According to GGA-PBEsol, samarium nitride (Fm-3m, #225) has an energy to promote an f electron to empty band states (Hubbard-I limit) of 5.2 eV. At the GGA-PBE level, zinc-blende boron arsenide (under biaxial strain of +1.2% in the (111) plane) shows a cell volume per atom of 14 Å³/atom. In experiments on unstrained BAs (F-43m), the volume is 13.63 Å³/atom (diffraction).